Formula; Symmetry; Theory; Remark; Result; experiment
amorphous Mg40B21Ti21Zr18; -; r2SCAN meta-GGA; "a learned potential made the glass; the alloy has partly unmixed; this method failed its lab check"; "thermal conductivity at 300 K 4.30 W/(m K); electron thermal conductivity at 300 K 3.76 W/(m K); lattice thermal conductivity κ_L at 300 K 0.54 W/(m K)"; -
SnO (tin monoxide); No. 31; rev-vdW-DF2; doubtful: it relaxed to a cell whose proportions differ from the given one's by over 8%; mean atomic volume 19.6 Å³ per atom; SnO (P4/nmm): volume = 18.13 Å³/atom (296 K, diffraction)
Bi₂AuPd₂; No. 127; r2SCAN meta-GGA; -; formation energy from the elements -0.15 eV/atom; -
BaO₄I₂; No. 68; r2SCAN+D3(BJ)-ATM; -; formation energy from the elements -1.17 eV/atom; -
InₓAl₁₋ₓAs (x = 0.875)/AlAs₁₋ₓSbₓ (x = 0.3125) heterojunction, pseudomorphic on InP(001); -; HSE06 + spin-orbit coupling; -; "conduction band offset (AlAs₀.₆₈₇₅Sb₀.₃₁₂₅ relative to In₀.₈₇₅Al₀.₁₂₅As) 0.785 eV; valence band offset (In₀.₈₇₅Al₀.₁₂₅As relative to AlAs₀.₆₈₇₅Sb₀.₃₁₂₅) 0.138 eV; calculated E_g(In₀.₈₇₅Al₀.₁₂₅As) 0.600 eV; calculated E_g(AlAs₀.₆₈₇₅Sb₀.₃₁₂₅) 1.52 eV"; -
ZrInLiBr₆; No. 163; r2SCAN+rVV10; -; "hole effective mass in the ab plane 0.72 mₑ; hole effective mass along the c axis 0.59 mₑ"; -
Zn₂NaRbP₂; No. 164; evGW0@PBEsol; -; calculated band gap 1.60 eV; -
AlZn₃Hf₂; No. 25; r2SCAN meta-GGA; -; resistivity–mean free path product along the worst axis 21.5 ×10⁻¹⁶ Ω m²; -
Eu₃Ba₂Si₇; No. 189; r2SCAN meta-GGA; -; "d_NN(Si–Si) 2.38 Å; Eu–Si nearest-neighbor distance 3.11 Å; Ba–Si nearest-neighbor distance 3.49 Å"; -
AgSbAsO₆; No. 15; r2SCAN meta-GGA; -; Curie–Weiss temperature -112 K; -
AgRbO; No. 139; r2SCAN meta-GGA; -; calculated minimum direct band gap 1.85 eV; -
CuZrF₆ (copper(II) hexafluorozirconate); No. 12; PBEsol+U; -; magnetic moment 0.12 Bohr magnetons per atom; -